Calculated properties

| Formula | Symmetry | System | measured | Functional | Volume [Å³/atom] |
|---|---|---|---|---|---|
| B2 K1 O6 Ta1 | R-3, rhombohedral | - | - | r²SCAN | 12.5 |
| Mn2 O6 Ti1 | C2/m, monoclinic | - | - | r²SCAN+U+rVV10 | 10.7 |
| Pa1 Ru1 Zn2 | P21/m, monoclinic | - | - | r²SCAN | 17.6 |
| Mn2Ir4GaAl | P4/mmm | - | - | PBEsol | 13.5 |
| Fe1 Si1 Ta1 | Pnma, orthorhombic | - | - | LDA | 12.8 |
| Cu1 K1 Pd1 Se5 | P21/m, monoclinic | - | - | r²SCAN | 24.9 |
| ordered Mo0.75W0.25O3 | Cm, monoclinic | (001) plane strained biaxially by +1.2% | - | PET-MAD-S 1.6 (machine-learned potential) | 14.2 |
| Ge1 Ni1 Si1 | P4/nmm, tetragonal | 1/1 superlattice | - | SevenNet-0 (machine-learned potential) | 14.6 |
| Ag2 S1 Si1 Te3 Zn1 | Cm, monoclinic | - | - | PBEsol | 26.6 |
| ordered MgSe0.125Te0.875 | Fmm2, orthorhombic | - | - | MACE-MPA-0 (machine-learned potential) | 33.2 |
| Ca7 Cl12 S1 | R-3, rhombohedral | - | - | r²SCAN+rVV10 | 28.4 |
| Na1 O5 P1 Ti1 | P21/c, monoclinic | - | - | r²SCAN | 11.3 |
| Ag2CdGeTe3Se | Cm | - | - | HSE06 | 30.9 |
| As2 Pt1 Sr2 | Immm, orthorhombic | - | - | r²SCAN | 24.9 |
| theta-aluminum(III) oxide | - | - | volume = 9.37 Å³/atom (diffraction) | SevenNet-0 (machine-learned potential) | 9.6 |
| Cl6 Nb1 Rb2 | Fm-3m, cubic | - | - | PBEsol | 27.2 |